Computed values

r2SCAN gives orthorhombic Mg2Cd3AgCu2 [C222, #21] a volume of 17 Å³/atom.

r²SCAN + SOC gives Ba4Bi2O9 [P-1] (remark: The undoped crystal's own electrons and holes change the coefficient by 10 μV/K or more up to 10¹⁸ per cm³ at 900 K, and the second set's often at heavier doping and lower temperature too. Those values hang on the gap, and on giving electrons and holes the same relaxation time. r2SCAN usually makes a gap too narrow; The holes are so heavy that they may hop rather than move in bands, which the calculation assumes) a undoped Seebeck coefficient (900 K) of -753 μV/K.

In experiments on TaS2 (P63/mmc), the volume is 19.18 Å³/atom (diffraction). rVV10 gives 2H-TaS2 a volume of 20 Å³/atom.

r2SCAN gives orthorhombic SrLaZn10 [Pmmm, #47] a states at the Fermi level per eV per atom of its element (Sr 4d) of 0.59, a states at the Fermi level per eV per atom of its element (La 5d) of 0.91, a states at the Fermi level per eV per atom of its element (La 4f) of 0.10 and a states at the Fermi level per eV per atom of its element (Zn 3d) of 0.007.

r2SCAN predicts that tetragonal Zr2IrAu [P4/mmm, #123] has a nearest neighbours (Zr–Ir) of 2.84 Å and a nearest neighbours (Zr–Au) of 3.01 Å.

r²SCAN+rVV10 with HSE06 band edges gives a Se vacancy defect in orthorhombic Cd2ZnTe2Se [Cmc21, #36] a transition level above valence band (+2/0) of 0.52 eV and a transition level below conduction band (+2/0) of 1.23 eV.

r2SCAN predicts that trigonal Y3SnCN [P-3m1, #164] has a mean Bader basin volume (Y) of 15.0 Å³, a mean Bader basin volume (Sn) of 36.5 Å³, a mean Bader basin volume (C) of 19.5 Å³ and a mean Bader basin volume (N) of 17.0 Å³.

WC predicts that trigonal BaCdO2 [P3121, #152] has a lowest optical phonon at the zone centre (negative if imaginary) of 15.22 cm⁻¹.

r2SCAN predicts that weberite-type Y3TaO7 [C2221, #20] has a highest phonon frequency of 894 cm-1, a highest longitudinal phonon frequency at gamma of 894 cm-1, a mean phonon frequency of 335 cm-1, a Debye temperature of the mean phonon frequency of 642 K, a widest phonon gap of 41 cm-1 and a zero point energy of 62.2 meV/atom.

r²SCAN+rVV10 gives triclinic C13H13F3N2O2 [P-1, #2] an energy of formation of -0.4 eV/atom.

r²SCAN+rVV10 gives monoclinic C6H4BrNO [P21/c, #14] an energy above hull of 367 meV/atom, a cohesive energy of 5.05 eV/atom and a density of 2.05 g/cm³.

r2SCAN predicts that RbK2CdF5 [Immm] has a nearest neighbours (Cd–F) of 2.16 Å, a nearest neighbours (K–F) of 2.56 Å and a nearest neighbours (Rb–F) of 3.13 Å.

r2SCAN gives the tetragonal LaCr4Al8 (110) surface [I4/mmm, #139] (outermost layer LaCr2, subsurface 2 Al) a work function of 3.4 eV.

r2SCAN gives 2-MnP4 [P-1] an elastic constant (C44) of 112 GPa, an elastic constant (C55) of 157 GPa, an elastic constant (C66) of 127 GPa, an elastic constant (C14) of -13.7 GPa, an elastic constant (C15) of -23.8 GPa and an elastic constant (C16) of -12.4 GPa.

r²SCAN+rVV10 predicts that tetragonal BaVP [P4/nmm, #129] has a states at the Fermi level per eV per atom of its element (Ba 5d) of 0.19, a states at the Fermi level per eV per atom of its element (V 3d) of 0.21 and a states at the Fermi level per eV per atom of its element (P 3p) of 0.019.

r²SCAN+U predicts that Pb3Mn2V2SiO12 [I41/acd] has a bulk modulus of 110 GPa.